HSE gives Pd3Hg in I4/mmm (on the lattice of Pd3In) a theoretical energy band gap of 0.00 eV.
HSE predicts that Ge<sub>5</sub>Se<sub>7</sub>Sn<sub>2</sub> in R-3m, rhombohedral ((0001) in-plane biaxial strain of +3%, no out-of-plane cell relaxation) has a theoretical energy band gap of 0.00 eV.
HSE predicts that the (001) CsKO surface in C2/m, monoclinic (film thickness 20.3 Å) has a theoretical energy band gap of 1.41 eV.
Experiment gives unstrained Au (Fm-3m) a band gap of 0 eV (a metal, no gap). HSE gives 2H-Au (-0.5% uniaxial strain parallel to [11-20]) a theoretical energy band gap of 0.00 eV.
HSE predicts that BiLaNa<sub>2</sub>S<sub>4</sub> in P2/m, monoclinic (ε = +1.5% along [100], all other strain components zero) has a theoretical energy band gap of 2.59 eV.
HSE gives CSi<sub>7</sub> in Pmm2, orthorhombic (-1.2% uniaxial strain parallel to [010]) a theoretical energy band gap of 0.22 eV.
LDA predicts that FeP<sub>2</sub>Ta<sub>6</sub> in P-62m, hexagonal has a theoretical energy band gap of 0.00 eV.
HISS gives NaSr2LaSe4 in P2/m a theoretical energy band gap of 2.58 eV.